LaPtAu (Pmma) by r2SCAN+rVV10 -> magnetic moment 0.00 μB/atom
perovskite KTaO3, under biaxial strain of -1.2% in the (001) plane by PBE -> energy relative to the unstrained cell 6.034 meV/atom, mean in-plane stress, positive in tension -5.982 GPa
B1 ScN by r²SCAN -> volume 11.4 Å³/atom [expt.: volume = 10.94 Å³/atom (diffraction)]
La3B2N4 (Immm) by r2SCAN+rVV10 -> density 6.46 g/cm³, energy above competing phases -19 meV/atom, cohesive energy 6.52 eV/atom, states at Fermi level 0.12 per eV per atom [expt.: density = 6.43 g/cm³ (orthorhombic, single crystal, calculated from X-ray cell, X-ray diffraction)]
BiSbSeTe2 (R3m) by revPBE+D3(BJ) (remark: doubtful: the gap is so narrow that the bands may be crossed or inverted) -> theoretical smallest direct gap 0.143 eV
orthorhombic perovskite LaVO3 by PBE -> theoretical band gap 0.00 eV [expt.: optical gap = 1.0 eV (perovskite, approximate value)]
ordered Sb2Se1.5Te1.5 (C2/m), germanium incorporated on the antimony sublattice (Ge_Sb) (site 2 of 2), Ge doping level: 12.5% by rev-vdW-DF2 -> lattice constant a 19.86 Å, lattice constant b 4.142 Å, lattice constant c 7.153 Å, mean distance from the doped site to its 6 nearest neighbours 2.928 Å, change in volume per atom -2.405 %
FePdPt (Imm2) by r²SCAN -> largest atomic moment 3.40 μB, magnetisation 1.05 T, size of the spin polarisation at Fermi level 49 %, lead of parallel spins over the best other order 83 meV per magnetic atom
C (Fd-3m), under biaxial strain of +1.6% in the (001) plane by PBE -> energy relative to the unstrained cell 10.15 meV/atom, mean in-plane stress, positive in tension 17.30 GPa
TiCuGa (P63/mmc) by r²SCAN -> density 6.98 g/cm³, energy above competing phases -28 meV/atom, cohesive energy 4.18 eV/atom, states at Fermi level 0.60 per eV per atom
ordered Ge0.25Si0.75 (P3m1), under biaxial strain of +2% in the (10-10) plane by Tersoff (force field) -> lowest optical phonon at the zone centre (negative if imaginary) 145.3 cm⁻¹
ordered In0.75Ga0.25Te0.5Se0.5 (P3m1) by PBE+D3(BJ) -> lattice constant a 4.115 Å, lattice constant c 16.89 Å
CdZn3O4 (P-43m), on the lattice of MgZn3O4 by PBE+D3(BJ) -> hole mass (harmonic mean over directions) 0.327 m_e
TlBrO3 (R3m) by DD-r2SCANH with spin-orbit coupling -> theoretical band gap 5.79 eV
ScOI (C2/m) by r2SCAN+D4 -> density-of-states mass of the electrons 3.75 mₑ, electrons' least distance to the next band, among the states near their edge 0.01 eV, electron mass in the lightest direction 0.93 mₑ, electron mass in the heaviest direction 44.71 mₑ, electrons' distance to the next band at their edge 0.03 eV, density-of-states mass of the holes 3.19 mₑ
RbY2CuS4 (Cmcm) by r2SCAN+rVV10 -> electron effective mass 0.67 m_e
KSrAlH6 (F-43m) by r²SCAN -> density 2.38 g/cm³, energy above competing phases 4 meV/atom, cohesive energy 2.67 eV/atom
ScFe6Ge4 (R-3m) by r²SCAN -> density 7.44 g/cm³, energy above competing phases -5 meV/atom, cohesive energy 4.55 eV/atom, states at Fermi level 0.26 per eV per atom
AlN (F-43m) by PBEsol -> volume 10.5 Å³/atom [expt.: AlN (P63mc): volume = 10.43 Å³/atom (diffraction)]
B1 HfN, under biaxial strain of +1.2% in the (110) plane by r²SCAN -> density of states within about 0.2 eV of the Fermi level 0.302 states/eV per atom, mean Fermi velocity 10.86 10⁵ m/s, Drude plasma energy (mean over directions) 9.188 eV, resistivity times mean free path, ρλ (mean over directions) 6.680 10⁻¹⁶ Ω m², energy relative to the unstrained cell 5.538 meV/atom, mean in-plane stress, positive in tension 6.160 GPa [expt.: HfN (Fm-3m): plasma energy = 8.01 eV (film, 295 K, Drude-Lorentz fit to published optical spectra)]
tetragonal perovskite PbTiO3, under biaxial strain of -2% in the (001) plane by PBE (remark: doubtful: it relaxed to a cell whose proportions differ from the given one's by over 8%) -> theoretical band gap 1.95 eV
Na3Mn2CrO6 (C2/m) by r2SCAN+U+rVV10 -> density 4.36 g/cm³, energy above competing phases 27 meV/atom
TlInPb2 (R-3m) by r²SCAN -> volume 29.9 Å³/atom
Na2Ca2NCl3 (R-3m) by evGW0 -> theoretical band gap 4.10 eV
Cu3TaTe4 (P-43m) by r²SCAN -> density 6.91 g/cm³, energy above competing phases -91 meV/atom, cohesive energy 3.92 eV/atom
HfI3 (P-62m) by HSE06 -> formation energy -1.03 eV/atom
KPt6B4 (P-3m1) by r²SCAN -> volume 15.7 Å³/atom
tetragonal LiBO2, under biaxial strain of +1.5% in the (001) plane by PET-OMAD-S (machine-learned potential) -> energy relative to the unstrained cell 2.331 meV/atom, mean in-plane stress, positive in tension 3.420 GPa
TiRuRhIn (F-43m) by PBEsol -> magnetic moment 0.00 μB/atom
Ta3Be2SiC (Fd-3m), non-spin-polarized by r²SCAN -> formation energy -0.43 eV/atom
NbFeSb (F-43m) by PBEsol -> bulk modulus 184 GPa
Th2Ni2SnBi (P-4m2) by isotropic Eliashberg theory in PBEsol -> superconducting temperature by isotropic Eliashberg theory 0.3 K